NiPd2Be2 (space group I4/mmm, tetragonal) | DFT-r2SCAN | ρ 8.80 g/cc | cohesive energy per atom 4.55 eV/atom | N(EF) 0.32 per eV per atom
AgInSe2 (space group R-3m) | DFT-PBEsol | density of states within about 0.2 eV of the Fermi energy 0.339 states/eV per atom | mean magnitude of the group velocity on the Fermi surface 4.726 10⁵ m/s | modulus of rigidity (Hill average) 19.47 GPa | Young's modulus E in the Hill approximation 53.73 GPa | stiffness matrix element C11 112.9 GPa | stiffness matrix element C12 55.76 GPa
Na2AgBi2 (space group Amm2) | DFT-r2SCAN | formation energy -0.26 eV/atom
HfZrCN (space group P3m1, trigonal) | DFT-PBE | density of states within about 0.2 eV of the Fermi energy 0.310 states/eV per atom | mean magnitude of the group velocity on the Fermi surface 5.173 10⁵ m/s
half-Heusler ScAuSn | DFT-PBE | average volume per atom 23.0 Å³ per atom; vs lab value: volume 22.04 Å³/atom (diffraction)
Heusler HfNi2Sn | DFT-PBEsol | B0 172 GPa
Rb2LiCuCl6 (space group P-3m1, trigonal) | r2SCAN+rVV10 | energy cost of Cl2 loss 0.62 eV per molecule | relative mass loss Δm/m0 for the first Cl2 release step 7.8 %
defect chalcopyrite zinc gallium sulfide (space group I-4, tetragonal) | G0W0@r2SCAN | theoretical G₀W₀ quasiparticle band gap 4.03 eV
CaBiBrCl (space group R-3m) | r2SCAN+rVV10 | ρ 4.62 g/cc | formation energy ΔEcp relative to the most competing phases 50 meV per atom | cohesive energy per atom 3.75 eV/atom
ordered InI0.5Br0.5 (space group Amm2, orthorhombic) | r2SCAN+rVV10 | ρ 5.38 g/cc | formation energy ΔEcp relative to the most competing phases 14 meV per atom | cohesive energy per atom 2.67 eV/atom
MnGa2Cl8 (space group C2/m, monoclinic) | r2SCAN+U+rVV10 | largest atomic magnetic moment 4.50 Bohr magnetons | Js 0.00 T | E(lowest non-FM order) − E(FM) -1 meV per magnetic atom
T2-MgAl2C2 (space group P-3m1, trigonal) | LAK | average volume per atom 11.3 Å³ per atom; vs lab value: volume 11.49 Å³/atom (298 K, diffraction)
Rb2DyCuSe3 (space group R-3m, rhombohedral) | DFT-r2SCAN (remark: 4f levels left out) | theoretical energy band gap 0.79 eV
Pd3Cd4Ga (space group I4/mcm, tetragonal) | DFT-r2SCAN | formation energy -0.37 eV/atom
Ti2CCl2 (space group R-3m) | rev-vdW-DF2 | interlayer slip barrier per unit area 1.03 meV Å⁻² | interlayer sliding barrier (at the harder gap if there are two) 1.03 meV Å⁻²
CuS (space group Fd-3m) | DFT-PBE | formation energy 0.65 eV/atom; vs lab value: CuS (hexagonal, P63/mmc): formation enthalpy -53 kJ/mol
Ba7Hf6TiO21 (space group R-3) | r2SCAN, of the electrons alone, at long wavelengths | index of refraction 2.128 | Δn 0.000
Ce2RuN3 (space group Immm) | DFT-r2SCAN | average volume per atom 13.9 Å³ per atom
yttrium thiophosphate (space group I-4, tetragonal) | PET-MAD-S 1.6 (machine-learned potential) | frequency of the lowest Γ-point optical mode (negative values denote imaginary frequencies) 60.38 cm⁻¹
α-MgCl2 (space group R-3m) | r2SCAN+rVV10 | average volume per atom 22.1 Å³ per atom; vs lab value: volume 21.88 Å³/atom (diffraction)
InSn2Cl5 (space group P21/c, monoclinic) | r2SCAN+rVV10 with independent particles and HSE06's gap, where absorption reaches 1 per μm | absorption onset (α = 1 μm⁻¹) 3.41 eV
CdMnS2 (space group R3m), (11-20) surface, 8.2 Å film | DFT-PBE (remark: not the ground state) | theoretical energy band gap 0.60 eV; vs lab value: bulk Mn0.5Cd0.5S (alloy): optical gap 2.24 eV (powder, direct-gap plot, (αhν)^2, diffuse reflectance Tauc plot)
Pt (space group Fm-3m) | DFT-PBEsol | theoretical energy band gap 0.00 eV; vs lab value: band gap 0 eV (a metal, no gap)
ordered Mg0.75Hg0.25O (space group Cmmm, orthorhombic) | PBE+D3(BJ) | frequency of the lowest Γ-point optical mode (negative values denote imaginary frequencies) 111.0 cm⁻¹